r2SCAN with HSE06 band edges gives the point defect Al$_\text{Ge}$ in olivine-type Ca$_{2}$GeO$_{4}$ a zero-phonon line (ZPL) for electron capture at q = 0 of 3.42 eV, a relaxation energy E$_{rel}$ (electron capture, initial charge 0) of 1.25 eV, an average phonon energy for electron capture in charge state 0 of 58 meV, a S (Huang–Rhys, lower bound) for e⁻ capture at q = 0 of 21.4, a classical ΔE$_{b}$ for nonradiative electron capture at charge 0 of 0.95 eV and a vertical emission energy for radiative electron capture by the 0 state of 2.17 eV. r2SCAN predicts that Sr2SnO2Se2 (C2/m) has a max. phonon frequency of 641 1/cm, a zone-center wavenumber ν$_{LO}$ of the highest longitudinal mode of 641 1/cm, a centroid of the phonon DOS of 206 1/cm, a Debye temperature θ$_{D}$ from the average phonon frequency of 395 K, a widest gap in the phonon density of states of 111 1/cm and a vibrational zero-point energy of 38.3 meV/atom. r2SCAN gives FePt$_{12}$Al$_{3}$ (P4/mmm) a partial DOS of Fe 3d states at E$_{F}$ per eV and Fe atom of 0.35, a partial DOS of Pt 5d states at E$_{F}$ per eV and Pt atom of 0.78 and a partial DOS of Al 3p states at E$_{F}$ per eV and Al atom of 0.11. r2SCAN gives LiYb$_{4}$AuO$_{8}$ (Cmmm) a Li–O nearest-neighbor distance of 1.89 angstrom, an Au–O nearest-neighbor distance of 1.96 angstrom and an Yb–O nearest-neighbor distance of 2.23 angstrom. r2SCAN predicts that Y$_{6}$CoRh$_{5}$ (Cmmm) has a magnetic moment at the Co site of 1.50 Bohr magnetons. r2SCAN+rVV10 predicts that a film of Pd$_{2}$B (010) on BeO (11$\bar{2}$0) has a smallest cross-interface atomic separation of 2.33 angstrom and an interface dipole potential of 0.487 eV. r2SCAN predicts that Ag7Au2 (I4/mmm) has an enthalpy of formation of -0.04 eV atom⁻¹. r2SCAN+rVV10 predicts that HfNb2Te4Se2 (P3m1) has a mean Bader charge on hafnium atoms of 1.99 e, a mean Bader charge on niobium atoms of 1.21 e, a mean Bader charge on tellurium atoms of -0.60 e and a mean Bader charge on selenium atoms of -1.02 e. HSE06 gives α-cristobalite GeO$_{2}$ (uniaxial [100] strain of +0.75%) a calculated band gap E$_{g}$ of 5.54 eV. When unstrained GeO2 (rutile, P42/mnm) is measured, the band gap is 4.68 eV (10 K, optical absorption). HSE06 predicts that Ti2TaSb (P4/mmm) (on the lattice of Ti2TaBi) has a calculated band gap E$_{g}$ of 0.00 eV. PBEsol gives the (001) surface of CaLaSe2 (I41/amd) (8.9 Å film) (remark: doubtful) an E$_{vac}$ − E$_{F}$ of 2.47 eV. r2SCAN+rVV10 shifted to the HSE06 gap predicts that SrCeAgSe2S (Cmcm) has a refractive index along the a axis at 589 nm of 2.46, a n (E ∥ b, λ = 589 nm) of 2.42 and a refractive index for 589 nm light polarised parallel to the c-axis of 2.41. r2SCAN predicts that the (100) double perovskite Sr$_{2}$AlTaO$_{6}$ surface (Fm$\bar{3}$m) (AlTaO$_{4}$-terminated, with Sr$_{2}$O$_{2}$ beneath, from the bulk band edges) has a VBM depth below vacuum of 6.32 eV. r2SCAN gives half-Heusler NbRhSn an electron polaron coupling constant α of 0.148, a polaronic binding energy of a conduction electron of 4.8 meV, an electron polaron mass of 0.24 m0, a dimensionless Fröhlich hole–phonon coupling constant of 0.206, a hole polaron binding energy of 6.7 meV and an effective mass of the hole polaron of 0.46 m0. HSE06 gives AgTeOF3 (P42/n) a calculated minimum direct energy gap of 4.56 eV, a calculated SOC-corrected band gap of 4.48 eV and a calculated minimum direct band gap with spin-orbit coupling of 4.48 eV. r2SCAN+U predicts that ordered Rb$_{0.5}$Na$_{3.5}$CoO$_{3}$ (C2/m) has a centroid of the Rb-projected phonon DOS of 65 1/cm, a centroid of the Na-projected phonon DOS of 208 1/cm, a centroid of the Co-projected phonon DOS of 202 1/cm and a centroid of the O-projected phonon DOS of 347 1/cm.